Computed values

formula & space group & case & theory & remark & result & measured \\
\hline
GaSiSe & R-3m & at 600 K & r2SCAN+rVV10 & - & lattice contribution to the thermal conductivity 11 W/mK; lattice thermal conductivity κ$_{pure}$ of isotopically pure material 12 W/mK; lattice thermal conductivity at a crystallite size of 100 nm 6.6 W/mK; lattice thermal diffusivity 6.4 mm²/s; isochoric volumetric heat capacity 1.73 MJ/(m³ K); anharmonic phonon linewidth as a percentage of phonon frequency (weighted by heat capacity) 1.5 & - \\
Ra$_2$LaPaO$_6$ & Fm$\bar{3}$m, #225 & - & r²SCAN & - & average atomic basin volume of radium from Bader analysis 29.3 Å^3; average atomic basin volume of lanthanum from Bader analysis 17.7 Å^3; average atomic basin volume of protactinium from Bader analysis 15.2 Å^3; average atomic basin volume of oxygen from Bader analysis 16.2 Å^3 & - \\
Ca$_2$Al$_2$Te$_5$ & P$\bar{3}$m1, #164 & - & rev-vdW-DF2 & - & volume 32.8 A^3/atom & - \\
NbMoAg2Al4 & Pmm2 & neutral vacancy on the aluminum sublattice (VAl) (site 1 of 4), cell size N_atoms = 32 & r²SCAN & - & average DOS within approximately ±0.4 eV of the Fermi level 0.714 states/eV per atom & - \\
Pd$_2$In$_3$ & P$\bar{3}$m1, #164 & - & PET-OMAD-S (machine-learned potential) & - & volume 19.6 A^3/atom & - \\
Fe2CoPt4Cu & P4mm & - & r²SCAN & - & mean Bader effective charge Q$_B$ of Fe 0.79 e; mean Bader effective charge Q$_B$ of Co 0.61 e; mean Bader effective charge Q$_B$ of Pt -0.64 e; mean Bader effective charge Q$_B$ of Cu 0.36 e & - \\
Ca$_3$Mg$_2$Ga$_4$ & C2/m, #12 & - & r²SCAN & - & average atomic basin volume of calcium from Bader analysis 15.7 Å^3; average atomic basin volume of magnesium from Bader analysis 9.4 Å^3; average atomic basin volume of gallium from Bader analysis 37.6 Å^3 & - \\
RhSnIrO$_6$ & P4$_2$nm, #102 & - & r²SCAN & - & calculated VBM–CBM gap 0.00 eV & - \\
manganese disulfide (MnS$_2$) & C2/m, #12 & - & r2SCAN+rVV10 shifted to the HSE06 gap & - & calculated absorption edge offset above E$_g$ 0.70 eV; direct absorption edge (α = 10 μm⁻¹) 1.68 eV; linear absorption coefficient (direct transitions, 589 nm) 33 per μm; ideal PCE at 0.5 μm absorber thickness (direct transitions only) 12.7 % & - \\
P4/mmm CoPt(001) on P-4m2 AlInP2(100) [zincblende (110)], fit 2 & - & - & r2SCAN+rVV10 & this method failed a lab check: work of separation & ideal work of separation 2.61 J/m² & - \\
HfWSi & P$\bar{6}$2m, #189 & - & r²SCAN & - & E$_f$ -0.54 eV/atom & - \\
HfBe & Cmcm, #63 & - & r²SCAN & - & imaginary part of the dielectric constant due to interband transitions at 0.5 eV 56; imaginary part of the dielectric constant due to interband transitions at 0.75 eV 43; imaginary part of the dielectric constant due to interband transitions at 1 eV 32; imaginary part of the dielectric constant due to interband transitions at 1.25 eV 22; imaginary part of the dielectric constant due to interband transitions at 1.5 eV 15; imaginary part of the dielectric constant due to interband transitions at 2 eV 13 & - \\
cubic barium titanate & - & at 8 GPa & PBEsol & doubtful & directionally averaged hole effective mass (harmonic mean) 1.069 m0 & - \\
LaErS$_3$ & P2$_1$/m, #11 & - & r²SCAN & 4f levels left out & calculated E$_g$^dir 1.06 eV & LaErS3 (Pnma): band gap 1.6 eV (diffuse reflectance) \\
LaAlO3 & Cmcm & - & r²SCAN & - & shear modulus G 59.1 GPa; tensile modulus 152 GPa; transverse contraction ratio 0.29; density 4.80 g/cc; bulk modulus under hydrostatic loading 117 GPa; A^U 0.41 & LaAlO3 (R-3c): bulk modulus 190 GPa; LaAlO3 (rhombohedral perovskite, R-3c): density 6.51 g/cm³ \\
Ga2Se2Te & I41md & +1.5% biaxial strain in the (001) plane & r²SCAN & - & calculated lowest direct band-gap energy E$_{dir}$ 2.188 eV & - \\
Sb$_2$SeS$_2$ & Pnma, #62 & mobile electrons & r2SCAN + spin-orbit coupling & The undoped crystal's own electrons and holes change the coefficient by 10 μV/K or more up to 10¹⁸ per cm³ at 600 K and up to 10¹⁹ at 900 K, and the second set's often at heavier doping and lower temperature too. Those values hang on the gap, and on giving electrons and holes the same relaxation time. r2SCAN usually makes a gap too narrow. HSE06 gives these bands a gap of 0.73 eV & maximum S²σ/τ at 300 K 42 ×10¹⁰ W/(m K² s); maximum S²σ/τ at 600 K 84 ×10¹⁰ W/(m K² s); maximum S²σ/τ at 900 K 110 ×10¹⁰ W/(m K² s) & - \\
YSbF$_8$ & P2$_1$/m, #11 & - & r2SCAN shifted to the HSE06 gap & - & static refractive index n(0) 1.49; optical dielectric constant 2.22; refractive index at 589 nm 1.50; long-wavelength birefringence 0.030; Δn(589 nm) 0.031; ν$_d$ 82 & - \\
SrCa(CO$_3$)$_2$ & Pmc2$_1$, #26 & Sr-on-Ca antisite, in the growth that favours it most & r2SCAN with HSE06 band edges & further charges may be stable & midgap formation energy 0.18 eV & - \\
Cl2H2Mn & C2/m & - & r2SCAN+U+rVV10 & - & hole mass m$_h$ along the layers 1.9 m0; DOS effective mass m*$_{DOS}$ (holes) 4.6 m0; effective DOS N$_v$ (T = 300 K) 2.5e+20 cm^-3; energy offset ΔE to the next same-spin valence band 0.00 eV; absolute energy difference between the majority- and minority-spin VBMs 1.34 eV & - \\
LiTl$_3$Mn$_2$Cl$_8$ & P$\bar{3}$m1, #164 & - & HSE06 & - & maximum absolute local magnetic moment on Mn (atomic-sphere integration) 4.28 μB & - \\
TlCaPO$_4$ & P2$_1$/m, #11 & - & r2SCAN+rVV10 & - & mean Bader effective charge Q$_B$ of Tl 0.82 e; mean Bader effective charge Q$_B$ of Ca 1.63 e; mean Bader effective charge Q$_B$ of P 3.84 e; mean Bader effective charge Q$_B$ of O -1.57 e & - \\
C2H10BGa & P212121 & - & r2SCAN+rVV10 & - & volume 8.9 A^3/atom & volume 10.05 Å³/atom (220 K, diffraction) \\
CuCr$_2$(P$_2$O$_7$)$_2$ & P2$_1$/c, #14 & - & r2SCAN+U & - & incompressibility 70 GPa & - \\